Laboratory data

- CsB3H3 (Fm-3m, Z = 8, diffraction): unit cell volume (lab-measured) 874.8 Å³, or 15.62 Å³ per atom
- Gd3GaO6 (Cmc21, Z = 4, diffraction): unit cell volume (lab-measured) 555.7 Å³, or 13.89 Å³ per atom